Calculations on C6H8N10O10 (space group P-1) with rVV10 yield a mean atomic volume of 10 Å^3/atom. Experiment gives it a volume of 10.11 Å³/atom (173 K, diffraction).

With r2SCAN+rVV10, we obtain for MoNOF7 (space group P-1) a mean atomic volume of 12 Å^3/atom.

With AM05, we obtain for Sr2ZrPd3Sb4 (space group P-4m2) a mean atomic volume of 24 Å^3/atom.

Calculations on Ti5Al2C3 (space group R-3m) (-1% uniaxial strain along [11-20]) with DFT-HSE06 yield a mean atomic volume of 13 Å^3/atom.

With DFT-r2SCAN, we obtain for Zr2RhGa8 (space group P4/mmm) a mean atomic volume of 17 Å^3/atom.

With HSE06+D3, we obtain for C2N4O4S3 (space group C2/c) (-2% (001) biaxial strain) a mean atomic volume of 15 Å^3/atom. Measurements on unstrained C2N4O4S3 (C2/c) find a volume of 15.61 Å³/atom (293 K, diffraction).

Calculations on Ru2Pt7 (space group P-31m) with DFT-PBEsol yield a mean atomic volume of 15 Å^3/atom.

Calculations on Hf4CoNi3 (space group Pmm2) with DFT-r2SCAN yield a mean atomic volume of 16 Å^3/atom.

Calculations on SrYAl4 (space group F-43m) (+1% (110) biaxial strain) with HSE12s+SOC yield a mean atomic volume of 22 Å^3/atom.

With r2SCAN+rVV10, we obtain for Fr2LiEuAt6 (space group Fm-3m) a mean atomic volume of 47 Å^3/atom.

With DFT-r2SCAN, we obtain for Sr2TaNb4O9 (space group P4/mmm) a mean atomic volume of 13 Å^3/atom.

Calculations on HfTi2Ge (space group Cmcm) with DFT-PBEsol yield a mean atomic volume of 17 Å^3/atom.